Calculated properties

Within DFT-r2SCAN, Cs2NaAlH6 (Fm-3m, #225) is found to have a convex hull distance ΔE_hull of 10 meV per atom, an E_coh of 2.33 eV per atom and a ρ of 3.37 g cm⁻³.

Within DFT-r2SCAN, MnTa3B4 (Pmm2, #25) (constrained to the TiTa3B4 lattice) is found to have a N(E) within ~0.2 eV of EF of 0.266 states/eV per atom, a spin polarization ratio near the Fermi energy of 30.98 % and a largest on-site spin moment of 2.924 μB.

Within DFT-r2SCAN, MgCoGa3 (Pnma, #62) is found to have a plasma frequency ωp of 3.80 eV, a root mean square (RMS) electron velocity on the Fermi surface of 3.99 ×10⁵ m/s, a product of electrical resistivity ρ and carrier mean free path λ of 14.6 ×10⁻¹⁶ Ω m², a ħω_p,min of 3.08 eV, an ωp,max of 4.62 eV and a best-axis ρλ of 9.99 ×10⁻¹⁶ Ω m².

SrAcGaO4 (I4mm, #107) was studied in DFT-r2SCAN, where its ε(0) equals 22.

Within r2SCAN+rVV10, TaNb2Se4S2 (Cm, #8) is found to have a closest Ta–S contact distance of 2.48 Å and a closest Nb–Se contact distance of 2.59 Å.

A dilute Sn solute in cubic zirconium(III) nitride was studied in DFT-r2SCAN (remark: it replaces Zr; with a chemical potential of -2.72 eV for the replaced atom), where its enthalpy of dissolution of the solute from its elemental form equals 3.51 eV.

Within r2SCAN+rVV10, AgSn2Sb (R-3m, #166) is found to have an E_f of 0.1 eV per atom.

CaGa2 (P63/mmc, #194) was studied in DFT-r2SCAN, where its interband ε2 at 0.5 eV equals 6.8, its interband ε2 at 0.75 eV equals 4.0, its interband ε2 at 1 eV equals 3.9, its interband ε2 at 1.25 eV equals 17, its interband ε2 at 1.5 eV equals 27 and its interband ε2 at 2 eV equals 52.

Within r2SCAN+rVV10 with HSE06 band edges, a native Te interstitial (Te_i) in Ba2CaTe3 (P-3m1, #164) is found to have a ZPL position for electron capture by a center of charge +1 of 1.97 eV, a lattice relaxation energy for electron capture by the +1 charge state of 0.28 eV, a ⟨ħω⟩ (e⁻ capture, initial q = +1) of 17 meV, a Huang–Rhys factor S (lower bound, electron capture, q = +1) of 17.1, a classical ΔEb for nonradiative electron capture at charge +1 of 2.53 eV and a peak photon energy emitted if electron capture by the +1 charge state is radiative of 1.69 eV.

BaCaMgSn2 (I-4m2) was studied in DFT-r2SCAN, where its magnitude of CQ(Ca) equals 1.11 MHz, its highest ν_NQR(Ca) equals 0.238 MHz, its EFG Vzz (Mg) equals 0.10 ×10²¹ V/m², its Mg quadrupolar asymmetry parameter ηQ equals 0.00, its magnitude of CQ(Mg) equals 0.477 MHz and its highest ν_NQR(Mg) equals 0.143 MHz.

half-Heusler ZrCoSb (F-43m, #216) was studied in r2SCAN+D3, where its P-wave velocity equals 5.74 km/s, its transverse acoustic velocity equals 3.30 km/s and its Debye temperature θD equals 413 K. Measurements on it find a longitudinal speed of sound of 5.488 km/s (half-Heusler, ceramic), a transverse speed of sound of 3.123 km/s (polycrystal, 96% dense, ultrasonic pulse-echo) and a Debye temperature of 376 K (polycrystal, 96% dense, from elastic constants, from pulse-echo sound velocities).

Ru on Mo's site in 2H-MoS2 (P63/mmc) was studied in r2SCAN+rVV10 with HSE06 band edges, where its PL band width W(300 K) for electron capture by the +1 state equals 0.21 eV.

Within r2SCAN+rVV10, a MgB4(101)/NaF(100) stack is found to have a work of separation of 0.79 J m-2, a minimum atom–atom distance between film and substrate of 1.77 Å and an interface dipole (ID) of 2.61 eV.

BaNiS2 (P4/nmm) was studied in r2SCAN + SOC, where its Ni orbital magnetic moment (spin quantization axis along [1 −1 0]) equals 0.078 μB and its Ni orbital magnetic moment (spin quantization axis along [110]) equals 0.076 μB.

Ba3LaInW2O12 (R3m, #160) was studied in r2SCAN + SOC, where its bandgap (r2SCAN, SOC included) equals 3.36 eV.

Within DFT-r2SCAN, AuGeAs2 (C2/m, #12) (P = 20 GPa) is found to have an average volume per atom of 17 Å^3/atom.